Al5P3BiSb (R3m) was studied in DFT-PBEsol, where its lowest optical phonon at the zone centre (negative if imaginary) equals 30.57 cm⁻¹. Na2TaBiO6 (Fm-3m) was studied in DFT-r2SCAN (remark: doubtful), where its hole mass (harmonic mean over directions) equals 1.513 m_e. Within DFT-HSE06, CuInSnS4 (I-4) is found to have a calculated least direct gap of 1.80 eV. In the lab, CuInSnS4 (I-4) shows a band gap of 1.4 eV (nanostructure, UV-vis absorption). Within DFT-r2SCAN, Hf2PtCu3 (P4mm) is found to have a formation energy of -0.45 eV per atom.